When the scandium cobalt germanide ScCoGe [#62] is calculated with r2SCAN, the maximum local magnetic moment is 0.98 μB, the magnetization is 0.00 T, the modulus of the electron spin polarization P(E_F) is 0.00 % and the energetic preference for ferromagnetism over the lowest-lying alternative ordering is -38 meV per magnetic atom.
We ran r2SCAN on Ti6Ga2C [P-3m1] and found that its maximum local magnetic moment is 0.28 μB, its magnetization is 0.00 T, its modulus of the electron spin polarization P(E_F) is 0.00 % and its energetic preference for ferromagnetism over the lowest-lying alternative ordering is -5 meV per magnetic atom.
We ran r2SCAN on tetragonal Fe2B [#140] and found that its maximum local magnetic moment is 2.45 μB, its magnetization is 1.97 T, its modulus of the electron spin polarization P(E_F) is 58 % and its energetic preference for ferromagnetism over the lowest-lying alternative ordering is 164 meV per magnetic atom. In experiments on it, the ordered moment is 1.9 μB (tetragonal CuAl2-type, for Fe) and the saturation magnetisation is 1.51 T (293 K).
When the lithium iron gallium selenide Li3Fe3Ga2Se8 [#81] is calculated with r2SCAN (remark: the magnetic order is undecided), the maximum local magnetic moment is 3.50 μB, the magnetization is 0.16 T, the modulus of the electron spin polarization P(E_F) is 93 % and the energetic preference for ferromagnetism over the lowest-lying alternative ordering is -101 meV per magnetic atom.
We ran HSE06 on the nickel platinum oxide Ni2PtO4 [#65] and found that its maximum local magnetic moment is 1.71 μB, its magnetization is 0.00 T and its energetic preference for ferromagnetism over the lowest-lying alternative ordering is -79 meV per magnetic atom.
When MnP-type RuAs is calculated with r2SCAN, the maximum local magnetic moment is 0.32 μB, the magnetization is 0.00 T, the modulus of the electron spin polarization P(E_F) is 0.00 % and the energetic preference for ferromagnetism over the lowest-lying alternative ordering is -13 meV per magnetic atom.
When perovskite TbVO3 [#62] is calculated with r2SCAN (remark: 4f moments left out), the maximum local magnetic moment is 1.50 μB, the magnetization is 0.41 T and the energetic preference for ferromagnetism over the lowest-lying alternative ordering is 1 meV per magnetic atom. Experimentally, it has an ordered moment of 7.6 μB (for Tb, 1.5 K).
When the potassium cobalt oxide K2CoO2 [#14] is calculated with r2SCAN, the maximum local magnetic moment is 2.15 μB, the magnetization is 0.00 T and the energetic preference for ferromagnetism over the lowest-lying alternative ordering is -156 meV per magnetic atom.
When Ba8Mn3Os4WO24 [#166] is calculated with r²SCAN+U (remark: the magnetic order is undecided), the maximum local magnetic moment is 4.20 μB.
When the calcium gadolinium oxide CaGd2O4 [#227] is calculated with r2SCAN, the maximum local magnetic moment is 6.86 μB, the magnetization is 0.00 T and the energetic preference for ferromagnetism over the lowest-lying alternative ordering is -4 meV per magnetic atom.
We ran r2SCAN on VSbO4 [#109] and found that its maximum local magnetic moment is 1.51 μB, its magnetization is 0.35 T and its energetic preference for ferromagnetism over the lowest-lying alternative ordering is 2 meV per magnetic atom.
We ran r2SCAN on the copper iron gallium sulfide Cu2FeGaS4 [#4] and found that its maximum local magnetic moment is 3.41 μB, its magnetization is 0.00 T and its energetic preference for ferromagnetism over the lowest-lying alternative ordering is -261 meV per magnetic atom.
When NiSi2O5 [#1] is calculated with r²SCAN+U (remark: the magnetic order is undecided), the maximum local magnetic moment is 1.67 μB, the magnetization is 0.07 T and the energetic preference for ferromagnetism over the lowest-lying alternative ordering is -74 meV per magnetic atom.
When the iron cobalt boride Fe2Co2B [#12] is calculated with r2SCAN, the maximum local magnetic moment is 2.90 μB, the magnetization is 1.97 T, the modulus of the electron spin polarization P(E_F) is 41 % and the energetic preference for ferromagnetism over the lowest-lying alternative ordering is 21 meV per magnetic atom. In the lab, Fe2Co2B (amorphous) shows a saturation magnetisation of 1.499 T.
We ran r2SCAN on Pr4Co2Sn5 intermetallic [#12] (remark: 4f moments left out) and found that its maximum local magnetic moment is 1.51 μB, its magnetization is 0.00 T, its modulus of the electron spin polarization P(E_F) is 0.00 % and its energetic preference for ferromagnetism over the lowest-lying alternative ordering is -16 meV per magnetic atom.
When the barium magnesium manganese nitride Ba2MgMn3N4 [#187] is calculated with r2SCAN, the maximum local magnetic moment is 3.24 μB, the magnetization is 0.00 T, the modulus of the electron spin polarization P(E_F) is 0.00 % and the energetic preference for ferromagnetism over the lowest-lying alternative ordering is -39.8 meV per magnetic atom.